Ionization energy
- vanadium: 651 kJ/mol
- chromium: 653 kJ/mol